When TlPb3F9 [R-3] is calculated with r2SCAN+rVV10, the ΔEf is -2.40 eV/atom.
We ran PET-OMAD-S (machine-learned potential) on tetragonal TiTa2NbC4 [I-4m2, #119] and found that its elastic modulus C44 is 118.8 GPa, its Poisson's ratio (Voigt–Reuss–Hill average) is 0.262, its longitudinal sound velocity vl (polycrystalline) is 6.798 km/s, its transverse elastic wave velocity in the polycrystal is 3.860 km/s and its Debye temperature derived from elastic moduli is 579.6 K.
We ran r2SCAN+D4 on triclinic P4S14 [P-1, #2] and found that its mean atomic volume is 25.2 Å3/atom.
When cubic NiCoO2 [Fd-3m, #227] is calculated with PBE+U (remark: the magnetic order is undecided), the max. atomic moment is 2.55 μB, the saturation magnetisation μ_0M_s is 0.00 T and the energy advantage of parallel spin alignment over the best alternative arrangement is -83 meV per magnetic atom.
We ran self-consistent phonons (a learned potential corrected by PBEsol, on DFT's structure as the potential relaxed it when warm) on hexagonal Cs2KBi [P6_3/mmc, #194] (temperature: 600) and found that its lowest static phonon frequency in the supercell at 600 K from SCPH with a PBEsol-corrected machine-learning potential is 13 cm⁻¹, its static frequency of the softest cell-doubling phonon at 600 K (SCPH, PBEsol-corrected potential) is 13 cm⁻¹, its static frequency ω of the lowest-lying q = 0 optical phonon at T = 600 K by SCPH on a PBEsol-corrected potential is 23 cm⁻¹, its degree of anharmonicity at 600 K with zero-point vibrations included, from SCPH using a PBEsol-corrected machine-learning potential is 0.59, its V_atom (600 K, SCPH, PBEsol-corrected machine-learned force field) is 54.68 Å3/atom and its phonon free energy Fph (600 K, SCPH, PBEsol-corrected machine-learning force field) is -331.2 meV per atom.
We ran DFT-PBE on Ba3Ga2Al6 [I4/mmm] and found that its net magnetic moment μ is 0.00 μB per atom.
When lime (CaO) (under 3 GPa) is calculated with DFT-r2SCAN (remark: without LO-TO splitting), the maximum zone-center phonon frequency (no LO-TO splitting) is 309 cm⁻¹. Measurements on CaO (Fm-3m) at ambient pressure find a highest zone-centre phonon of 311 cm⁻¹.
When CsNaZnO2 [C2/c] is calculated with DFT-r2SCAN, the ΔEf is -1.50 eV/atom.
When low-temperature orthorhombic La2NiO4 (double counting: following, kelvin: 600) is calculated with PBEsol+DMFT at 600 K, paramagnetic, the Eg (DMFT, paramagnetic) is 1.9 eV, the maximum single-axis long-lived local moment of the paramagnetic phase from DMFT is 1.8 μB and the largest single-axis instantaneous local moment from dynamical mean-field theory is 1.89 μB. Measurements on La2NiO4 (Cmce) find a band gap of 4.0 eV (charge-transfer gap from optical and X-ray absorption spectra).
We ran r2SCAN, from the optical spectrum on rhombohedral In2SbTe [R-3m, #166] and found that its ħω_p (Drude) is 5.53 eV.
When the (100) face of orthorhombic ordered Ge0.25Si0.75 [Pmn2_1, #31] (5.8 Å slab, dangling bonds saturated with H) is calculated with DFT-PBEsol, the surface electron affinity (EA) is 3.36 eV.
We ran PET-OMAD-S (machine-learned potential) on cubic TiCu2Al [Fm-3m, #225] (under 4 GPa) (remark: without LO-TO splitting) and found that its maximum zone-center phonon frequency (no LO-TO splitting) is 297 cm⁻¹.